r2SCAN+rVV10 predicts that C24H22N8O8Zn [P-1, No. 2] has a mean atomic volume of 9.3 Å^3/atom.
rigid-ion Morse (force field) gives 2H-AlCuO2 [P63/mmc, No. 194] (uniaxial strain ε = +0.8% along [11-20]) a mean atomic volume of 9.9 Å^3/atom. Measurements on unstrained AlCuO2 (P63/mmc) find a volume of 9.99 Å³/atom (diffraction).
r²SCAN predicts that PrVO3 [Pm-3m] (remark: doubtful) has a mean atomic volume of 11.6 Å^3/atom. Measurements on it find a volume of 11.77 Å³/atom (diffraction).
r2SCAN+rVV10 gives Sc4Co2Cu [R-3m] a mean atomic volume of 17.1 Å^3/atom.
PBEsol predicts that SnZnNa2S4 [I-42m, No. 121] has a mean atomic volume of 24.5 Å^3/atom.
PBEsol gives Sn3GeC4 [Amm2, No. 38] a mean atomic volume of 15.6 Å^3/atom.
r²SCAN predicts that Rh5Mg2B2Sb [P4/mbm, No. 127] has a mean atomic volume of 13.5 Å^3/atom.
r²SCAN predicts that In2Ir3Sc2 [R3m, No. 160] has a mean atomic volume of 18.5 Å^3/atom.